Within a hybrid's calculation of manganese's light (HSE06 ΔSCF on r²SCAN+U's structure, scaled to measurement), monoclinic SrCdB8O14 in Pm, No. 6 is found to have a photon energy of Mn(II) emission of 2.4 eV.
Within a hybrid's calculation of manganese's light (HSE06 ΔSCF on r²SCAN+U's structure, scaled to measurement), PbCdI4 in I41/a (ion: Mn2+) is found to have a photon energy of Mn(II) emission of 2.17 eV.
Within a hybrid's calculation of manganese's light (HSE06 ΔSCF on r²SCAN+U's structure, scaled to measurement), monoclinic potassium zinc phosphate (KZnPO4) in P21, No. 4 is found to have a photon energy of Mn(II) emission of 2.395 eV.
monoclinic Ba2SrWO6 in C2/m, No. 12 was studied in a hybrid's calculation of manganese's light (HSE06 ΔSCF on r²SCAN+U's structure, scaled to measurement), where its photon energy of Mn(II) emission equals 2.058 eV.
Within a hybrid's calculation of manganese's light (HSE06 ΔSCF on r²SCAN+U's structure, scaled to measurement), monoclinic CaLa2HfO6 in P21/c, No. 14 is found to have a photon energy of Mn(II) emission of 1.91 eV.
Within a hybrid's calculation of manganese's light (HSE06 ΔSCF on r²SCAN+U's structure, scaled to measurement), cubic ZnSc2O4 in Fd-3m, No. 227 is found to have a photon energy of Mn(II) emission of 2.471 eV.
CaMgSnS4 in Pnma was studied in a hybrid's calculation of manganese's light (HSE06 ΔSCF on r²SCAN+U's structure, scaled to measurement), where its photon energy of Mn(II) emission equals 1.64 eV.
Within a hybrid's calculation of manganese's light (HSE06 ΔSCF on r²SCAN+U's structure, scaled to measurement), monoclinic PbMgI4 in P2/m, No. 10 is found to have a photon energy of Mn(II) emission of 1.86 eV.